Simulation summary

| formula | space group | case | functional | atomic volume [Å³/atom] | measured |
|---|---|---|---|---|---|
| rocksaline MgMoN<sub>2</sub> | - | - | DFT (r2SCAN) | 10 | volume 9.68 Å³/atom (298 K, diffraction) |
| BiSnTe | P-3m1 | - | r²SCAN+rVV10 | 34 | - |
| Ir<sub>2</sub>NTi<sub>6</sub> | C2/m | - | DFT (r2SCAN) | 15 | - |
| Sr2BiPuO6 | C2/m | - | DFT (r2SCAN) | 16 | - |
| dolomite CaMg(CO3)2 | R-3 | - | DFT (r2SCAN) | 11 | volume 10.72 Å³/atom (diffraction) |
| PtRhSb | F-43m | - | DFT (r2SCAN) | 19 | - |
| BiGa<sub>4</sub>Nb<sub>4</sub>Sb<sub>3</sub> | I4mm | - | DFT (r2SCAN) | 20 | - |
| IrSbP | P21/c | -1.5% biaxial strain in the (001) plane | DFT (r2SCAN) | 18 | - |